Computed values

CaAg2CrF8 [P2/m] | r²SCAN+U | bulk-to-shear modulus ratio 2.14 | vl 3.35 km/s | transverse acoustic velocity 1.80 km/s | average sound velocity 2.01 km/s | Debye temperature (ΘD) 247 K | minimum phonon thermal conductivity 0.66 W/m-K
Y2CoCuC [P4/mmm, No. 123] | r2SCAN meta-GGA | elastic tensor component C11 222 GPa | elastic tensor component C12 40.4 GPa | elastic tensor component C13 30.4 GPa | elastic tensor component C33 310 GPa | elastic tensor component C44 36.3 GPa | elastic tensor component C66 41.6 GPa
Pb2O3 [P21/c], +3% uniaxial strain along [100], other dimensions held | r2SCAN meta-GGA | static dielectric constant κ 27.2; vs experimental value: unstrained Pb2O3 (P21/c): static permittivity 15 (powder, 300 K, dielectric measurement)
AuCdIn [R-3m, No. 166] | r2SCAN meta-GGA | K0 75 GPa
InSbS [C2/m, No. 12] | r²SCAN+rVV10 and r²SCAN | wavenumber of the most intense Raman band 188 1/cm | percent area of the most intense Raman band 33 | scattering efficiency of the strongest Raman line 5800 ×10⁻⁹ per cm per sr | total Raman scattering efficiency 18000 ×10⁻⁹ per cm per sr | ⟨ε∞⟩ 8.23
C12H12ClNO3 [P-1, No. 2] | r²SCAN+rVV10 | elastic tensor component C44 7.9 GPa | elastic tensor component C55 6.7 GPa | elastic tensor component C66 3.3 GPa | elastic tensor component C14 -2.1 GPa | elastic tensor component C15 -0.7 GPa | elastic tensor component C16 2.5 GPa
Ca2Pd2In [C2/c] | r2SCAN meta-GGA | unscreened plasma frequency 2.87 eV | r.m.s. Fermi speed 4.99 ×10⁵ m/s | product of electrical resistivity ρ and carrier mean free path λ 33.5 ×10⁻¹⁶ Ω m² | lowest Drude plasma frequency 2.45 eV | Drude plasma energy (maximum over directions) 3.51 eV | figure of merit ρλ along the optimal transport axis 25.1 ×10⁻¹⁶ Ω m²
VW2Mo [Fm-3m, No. 225] | r2SCAN meta-GGA | ΔEf -0.09 eV atom⁻¹
orthorhombic CaTiO3 (001) deposited on tetragonal Ga2AsP (100) [zincblende (110)] | r²SCAN+rVV10 with HSE06 band edges | valence band offset Ev(CaTiO3) − Ev(Ga2AsP) -3.61 eV | conduction band offset Ec(CaTiO3) − Ec(Ga2AsP) -1.44 eV
RuRhPtAl3 [Amm2, No. 38], +3% biaxial strain in the (001) plane, other dimensions held | r²SCAN+SOC | density of states within about 0.2 eV of the Fermi energy 0.228 states/eV per atom
tetragonal SnO (001) with a cubic SrO (100) overlayer | r²SCAN+rVV10 | work of separation per unit area 0.34 J/m² | d_min (film–substrate) 3.63 Å | potential step due to the interface dipole -0.09 eV
Sc3HfAl8 [R3m, No. 160] | r2SCAN meta-GGA | σ_abs/V for a small spherical nanoparticle in water at λ = 400–700 nm 13 μm²/μm³ | σ_abs/V for a small spherical nanoparticle in water at λ = 700–1350 nm 3.3 μm²/μm³